{"compound": "Pd8CuSi2", "space_group": "C2/m", "method": "DFT (r2SCAN)", "partial DOS of Pd 4d states at EF per eV and Pd atom": 0.25, "partial DOS of Cu 3d states at EF per eV and Cu atom": 0.19, "partial DOS of Si 3p states at EF per eV and Si atom": 0.33}
{"compound": "AlGa4Zn4", "space_group": "I4/mmm", "method": "DFT (r2SCAN)", "main component Vzz of the EFG tensor at Zn [×10²¹ V/m²]": -0.67, "EFG asymmetry parameter η at the Zn site": 0.47, "abs(CQ) for Zn [MHz]": 1.99, "Zn NQR frequency ν_NQR (highest line) [MHz]": 0.573, "main component Vzz of the EFG tensor at Ga [×10²¹ V/m²]": 1.38, "EFG asymmetry parameter η at the Ga site": 0.83}
{"compound": "CdCl2-type manganese dichloride", "method": "r2SCAN+U+rVV10 and HSE06", "optical permittivity ε_opt": 3.15, "ionic permittivity": 3.38, "refractive index (RI)": 1.77, "Δn": 0.139, "below-gap reflectance": 0.078, "electronic polarisability [Å³ per formula unit]": 6.83, "expt.": "refractive index = 1.622 (scacchite, at 589 nm, along c)"}
{"compound": "crystalline borazine (BNH2)", "system": "at a pressure of 1 GPa", "method": "r2SCAN+D3(BJ)", "hole effective mass (harmonic mean over directions) [m0]": 5.707}
{"compound": "Pb2BaCs3Cl9", "space_group": "P-3m1", "method": "r2SCAN + SOC", "spin splitting of the valence band [meV]": 0.00, "coefficient α of the SOC-induced valence-band spin splitting [eV Å]": 0.00, "spin-orbit-induced spin splitting in the conduction band [meV]": 0.00, "conduction band spin splitting parameter αc [eV Å]": 0.00}
{"compound": "Ru3Hf2Sb2", "space_group": "R3m", "system": "electrons as charge carriers", "method": "r2SCAN + SOC", "remark": "The undoped crystal's own electrons and holes change the coefficient by 10 μV/K or more up to 10¹⁹ per cm³ at 600 K and up to 10²⁰ at 900 K, and the second set's often at heavier doping and lower temperature too. Those values, of which some even have their sign reversed, hang on the gap, and on giving electrons and holes the same relaxation time. HSE06 gives these bands a gap of 1.05 eV", "thermopower S with 1e+18 carriers/cm³ at 600 K [μV/K]": 79, "thermopower S with 1e+19 carriers/cm³ at 600 K [μV/K]": -633, "thermopower S with 1e+20 carriers/cm³ at 600 K [μV/K]": -468, "thermopower S with 1e+21 carriers/cm³ at 600 K [μV/K]": -271}
{"compound": "Au3PtSr2", "space_group": "R-3m", "method": "hybrid DFT (HSE06)", "softest optical mode frequency at q = 0 (negative if unstable) [cm-1]": 57.68}
{"compound": "Ti4GdCa3O12", "space_group": "Pm", "method": "r2SCAN+U", "resistivity–mean free path product along the worst axis [×10⁻¹⁶ Ω m²]": 53.6, "current spin polarization [%]": -100}
{"compound": "Sn2Ni2SrO7", "space_group": "I4/mmm", "method": "r2SCAN+U and HSE06", "optical permittivity ε_opt": 4.05, "ionic permittivity": 21.4, "refractive index (RI)": 2.01, "Δn": 0.013, "below-gap reflectance": 0.113, "electronic polarisability [Å³ per formula unit]": 17.2}
{"compound": "MoV2TaP4", "space_group": "Pmm2", "method": "PET-OMat-S (machine-learned potential)", "remark": "without LO-TO splitting", "highest-frequency Γ mode without LO–TO splitting [cm-1]": 412}
{"compound": "tellurium(IV) oxide (TeO2)", "space_group": "Fdd2", "system": "under biaxial strain of +2% in the (001) plane", "method": "DFT (r2SCAN)", "softest optical mode frequency at q = 0 (negative if unstable) [cm-1]": 129.3, "relative permittivity εr (electronic contribution, averaged over directions)": 4.405, "zero-frequency electronic refractive index (directional average)": 2.099, "expt.": "unstrained TeO2 (alpha, tetragonal paratellurite, P41212): electronic permittivity = 5.38 (single crystal, along c, 300 K, FT-IR reflectance); unstrained TeO2 (paratellurite, P41212): refractive index = 2.41 (single crystal)"}
{"compound": "Cmmm Ta5B6(111) on Fm-3m lead sulfide (100)", "method": "r2SCAN+rVV10", "remark": "this method failed a lab check: work of separation", "interface separation energy [J m⁻²]": 1.73}
{"compound": "MoRb2OCl5", "space_group": "I4mm", "system": "under biaxial strain of +2% in the (110) plane", "method": "DFT (LDA)", "remark": "doubtful: the gap is so narrow that the bands may be inverted", "hole effective mass (harmonic mean over directions) [m0]": 2.202}
{"compound": "Rh2Co3", "space_group": "Immm", "method": "DFT (r2SCAN)", "⟨ε2^inter⟩ (800–2500 nm)": 46}
{"compound": "InCrHf2", "space_group": "P4/mmm", "system": "+1.6% [100] uniaxial strain", "method": "rev-vdW-DF2", "volume per atom [Å³/atom]": 18.9}
{"compound": "Cu7Cd4As", "space_group": "Pnnm", "method": "DFT (r2SCAN)", "lightness (L*)": 85, "a* value": 0.00, "b* coordinate in CIELAB colour space": 2, "C* (CIELAB color)": 2}